Simulation summary

rock-salt NaCl (Fm-3m)
functional: LDA
mean atomic volume: 20.5 Å³/atom
observed: volume = 22.19 Å³/atom (diffraction)

NbFeRh2 (P4/mmm), double counting: fixed, kelvin: 600
functional: PBEsol+DMFT at 600 K with a fixed double counting
share of the density of states projected onto magnetic ions at the poorer gap edge in dynamical mean-field theory (0 if there is no gap or a wide band sets it): 0.0 %